Calculations on Ba3Zr2S7 (I4/mmm) with r²SCAN+rVV10 yield a computed energy band gap of 0.78 eV. As measured, Ba3Zr2S7 (P42/mnm) has a band gap of 1.28 eV (single crystal, 295 K, photoluminescence peak).
Calculations on Y2Ge2O7 (#12) ((001) biaxial strain, ε = +2%) with GW (G₀W₀@r²SCAN) yield a computed energy band gap of 6.29 eV.
With vdW-DF3-opt1, we obtain for Al4GaN5 (aluminum gallium nitride) (#82) a computed energy band gap of 3.37 eV.
With DFT-r2SCAN, we obtain for NpFe2Si2 (neptunium iron silicide) (#139) a computed energy band gap of 0.00 eV.